HSE06@PBE gives Ge2 Si1 in I41/amd (+3% biaxial strain in (001), no Poisson relaxation) a calculated smallest valence-to-conduction band gap at the same k-point of 0.708 eV. HSE06@PBE gives Ca2 P2 Zn1 in I4/mmm a calculated smallest valence-to-conduction band gap at the same k-point of 1.924 eV. hybrid DFT (HSE06) gives O4 Si1 Zr1 in Cmmm a calculated smallest valence-to-conduction band gap at the same k-point of 3.078 eV. HSE06@PBE predicts that Ag1 Ga1 Te2 in I-42d has a calculated smallest valence-to-conduction band gap at the same k-point of 1.112 eV. In the lab, it shows a band gap of 1.32 eV (chalcopyrite, 300 K). HSE06@PBE predicts that a (001) film of Ba2SnO4 (about 13 Å thick, with Sr for the outermost Ba) has a calculated smallest valence-to-conduction band gap at the same k-point of 4.188 eV. DFT-PBE gives O5 Sn1 W1 in Pmn21 ([100] axis strained uniaxially by +3%) a calculated smallest valence-to-conduction band gap at the same k-point of 1.137 eV. B3LYP predicts that In1 Se1 in R3m (-0.75% biaxial strain parallel to (0001)) has a calculated smallest valence-to-conduction band gap at the same k-point of 1.405 eV. When unstrained In1 Se1 (rhombohedral, R3m) is measured, the smallest direct gap is 1.35 eV. HSE06@PBE predicts that LiYSe2 in R-3m has a calculated smallest valence-to-conduction band gap at the same k-point of 3.688 eV. PBE0@PBE predicts that a freestanding sheet of O2 W1 has a calculated smallest valence-to-conduction band gap at the same k-point of 3.340 eV. rSCAN predicts that Ge1 Mg1 N2 in R3m has a calculated smallest valence-to-conduction band gap at the same k-point of 0.571 eV. When Ge1 Mg1 N2 (Pna21) is measured, the band gap is 4.28 eV (film, optical transmittance). TPSS predicts that cubic HgF2 (pressurized to 6 GPa) has a calculated smallest valence-to-conduction band gap at the same k-point of 1.110 eV. WC predicts that α-Zr2N2S (-1% biaxial strain parallel to (0001)) has a calculated smallest valence-to-conduction band gap at the same k-point of 1.653 eV. HSEsol predicts that C1 N1 Na1 O1 in R3m (-1.2% biaxial strain parallel to (0001)) has a calculated smallest valence-to-conduction band gap at the same k-point of 6.086 eV. DFT-PBEsol predicts that beta-SbO2 in C2/c (+0.8% uniaxial strain along [001]) has a calculated smallest valence-to-conduction band gap at the same k-point of 2.279 eV. When unstrained SbO2 (Pna21) is measured, the band gap is 3.26 eV (powder, UV-vis absorption at room temperature). HSE06@PBE gives rock-salt LiI a calculated smallest valence-to-conduction band gap at the same k-point of 5.458 eV. In experiments on it, the band gap is 6.4 eV. mBJ predicts that Ga1 N3 Sc1 Y1 in P3m1 (-0.75% biaxial strain parallel to (0001)) has a calculated smallest valence-to-conduction band gap at the same k-point of 2.612 eV. HSEsol gives matlockite-type SrFCl a calculated smallest valence-to-conduction band gap at the same k-point of 7.180 eV. HSE06@PBE gives Cd1 F2 in P-3m1 a calculated smallest valence-to-conduction band gap at the same k-point of 4.633 eV. As measured, Cd1 F2 (Fm-3m) has a smallest direct gap of 8.7 eV. hybrid DFT (HSE06) gives B1 Ga1 In1 P3 in Imm2 a calculated smallest valence-to-conduction band gap at the same k-point of 1.198 eV. HSE03 gives Al1 B2 N2 P1 in P3m1 a calculated smallest valence-to-conduction band gap at the same k-point of 2.211 eV. hybrid DFT (HSE06) gives Cs2AgSbCl6 double perovskite a calculated smallest valence-to-conduction band gap at the same k-point of 3.284 eV. DFT (LDA) gives hexagonal Na3Sb in P63/mmc (+1% biaxial strain parallel to (0001)) a calculated smallest valence-to-conduction band gap at the same k-point of 0.470 eV. In the lab, Na3Sb (hexagonal, P63/mmc) shows a band gap of 1.1 eV (n-type photocathode). HSE06@PBE gives NaNO2 in Imm2 (+1% biaxial strain in the (010) plane, other dimensions held) a calculated smallest valence-to-conduction band gap at the same k-point of 4.546 eV. Experimentally, unstrained NaNO2 (Imm2) has an optical gap of 3.14 eV (293.15 K, optical absorption edge). PBE+D3(BJ) predicts that As4 S3 Se3 in Cm (-2.25% biaxial strain parallel to (100)) has a calculated smallest valence-to-conduction band gap at the same k-point of 0.653 eV. HSE06@PBE predicts that MoSi2-type OsAl2 has a calculated smallest valence-to-conduction band gap at the same k-point of 2.002 eV. HSE06@PBE gives wurtzite CdTe in P63mc a calculated smallest valence-to-conduction band gap at the same k-point of 1.375 eV. In the lab, CdTe (P63mc) shows a band gap of 1.47 eV (film, UV-Vis absorption). B3LYP gives Ga1 P1 a calculated smallest valence-to-conduction band gap at the same k-point of 3.062 eV. When it is measured, the smallest direct gap is 2.78 eV (298 K, at zone centre). DFT (r2SCAN) predicts that Hg1 Mg1 S2 in R3m (-3.6% biaxial strain in (0001), no Poisson relaxation) has a calculated smallest valence-to-conduction band gap at the same k-point of 1.333 eV. DFT-PBEsol predicts that Cl1 Cs2 F1 in R-3m (+1.2% biaxial strain parallel to (0001)) has a calculated smallest valence-to-conduction band gap at the same k-point of 5.083 eV. DFT (LDA) gives Al2 As1 P1 in Pmn21 a calculated smallest valence-to-conduction band gap at the same k-point of 1.278 eV. DFT (r2SCAN) predicts that Ge1 Si2 Sn1 in P-4m2 has a calculated smallest valence-to-conduction band gap at the same k-point of 0.477 eV. DFT-PBEsol gives Be1 S2 Zn1 in P-4m2 a calculated smallest valence-to-conduction band gap at the same k-point of 3.060 eV.